Computed values

Task: estimate the r2SCAN+rVV10 result for rhombohedral TlLaSe2 (space group R-3m).
Answer: largest Brillouin scattering figure of merit n⁷p²/ρv 2268.4 10⁻⁹ m² s/kg, pressure coefficient of the mean refractive index 28.85 10⁻³ per GPa, max. stress optical coefficient (SOC) 46.5 per TPa and maximum acousto-optic figure of merit M_2 for longitudinal waves 88.56 10⁻¹⁵ s³/kg

Q: What does DFT (PBEsol) give for spinel CdAl2S4 (remark: without LO-TO splitting)?
A: The ω_max(Γ) is 432 1/cm.
As measured, CdAl2S4 (I-4) has a highest zone-centre phonon of 449 cm⁻¹ (single crystal, Raman scattering).

Task: estimate the r2SCAN meta-GGA result for BaHgBO3 (space group C2/m).
Answer: ΔH_f -2.3 eV atom⁻¹

Q: What does r2SCAN+rVV10 give for TlInS2-II?
A: The energy liberated on incorporation of O2 is 4.06 eV per molecule and the first-step O2 uptake by mass is 33.4 %.

Q: What does r2SCAN+rVV10 give for monoclinic Cs2Au2P2S6 (space group C2/m)?
A: The DOS effective mass of electrons m_de is 0.69 m_e, the electron effective mass in the lightest direction is 0.23 m_e, the effective electron mass m_n* in the direction of largest mass is 3.23 m_e, the CB to CB+1 separation ΔE at the CBM k-point is 0.71 eV, the hole density-of-states effective mass is 1.98 m_e and the lowest hole effective mass in any crystal direction is 1.14 m_e.

Q: What does r2SCAN meta-GGA give for trigonal ZrV2O6I2 (space group P-3m1)?
A: The ΔH_f is -2.4 eV atom⁻¹.

Task: estimate the r2SCAN+rVV10 result for hexagonal Y3Hg5 (space group P-62m).
Answer: computed VBM–CBM gap 0.0 eV

Task: estimate the r2SCAN+rVV10 result for KNa2BP2 (space group C2/m).
Answer: ΔH_f -0.5 eV atom⁻¹

Q: What does PBEsol+D3(BJ) give for CdTe (+1.5% uniaxial strain along [001])?
A: The conduction-band effective mass is 0.06 m_e.
Experiment gives unstrained CdTe (zincblende, F-43m) an electron mass of 0.1 m_e.

Task: estimate the DFT (PBEsol) result for rock-salt NaBr (-1.5% biaxial strain in the (110) plane).
Answer: conduction-band effective mass 0.31 m_e

Task: estimate the DFT (PBEsol) result for Zr2HfCN2 (space group I4/mmm) (on the lattice of Ti2HfCN2).
Answer: product of resistivity and electron mean free path along the c direction 9.380 10⁻¹⁶ Ω m²

Q: What does r2SCAN meta-GGA give for monoclinic Sc2Cr4Al3C3 (space group C2/m)?
A: The shear modulus is 112.7 GPa and the Young's modulus (Y) is 267 GPa.